Crystal	Space group	System	expt.	Theory	Remark	Result
Fe5Al3B2	P4/mbm	-	-	r2SCAN	-	cell volume per atom 10.7 Å^3/atom
ScHf2P	Cmcm	-	-	SevenNet-l3i5 (machine-learned potential)	-	θD^el 248.2 K
C12H6F2N2O4Zn	Fdd2	-	-	r2SCAN+rVV10 shifted to the HSE06 gap	-	refractive index in the long-wavelength limit 1.71; ion-clamped dielectric constant 2.94; refractive index at a wavelength of 589 nm 1.75; optical anisotropy Δn in the long-wavelength limit 0.199; birefringence Δn at 589 nm 0.214; Abbe value 29
In3SbSe2	I4/mmm	+2.4% uniaxial strain along [110], other dimensions held	-	PBEsol	without LO-TO splitting	maximum zone-center phonon frequency (no LO-TO splitting) 153 cm-1
HgCd2SeS2	Cmc21	Se vacancy defect (Vac_Se)	-	DD-RSH-CAM	further charges may be stable	(0/2+) transition level above the valence band 1.26 eV; (0/2+) transition level below the conduction band 0.54 eV
zircon-type HfSiO4	-	H-N pair (H_i–N_O)	-	r2SCAN	-	metastable (2+/3+) triple donor level above the valence band -0.62 eV; metastable (+/2+) double donor level above the valence band 0.09 eV; metastable (0/+) donor level above the valence band 0.45 eV
Mg8Pt2Cu	Immm	-	-	r2SCAN	-	platinum 5d density of states at the Fermi energy per eV per platinum atom 0.13; copper 3d density of states at the Fermi energy per eV per copper atom 0.061
TiS2	Pca21	-	TiS2 (C2/m): volume 39.12 Å³/atom (diffraction)	AM05	-	cell volume per atom 16.7 Å^3/atom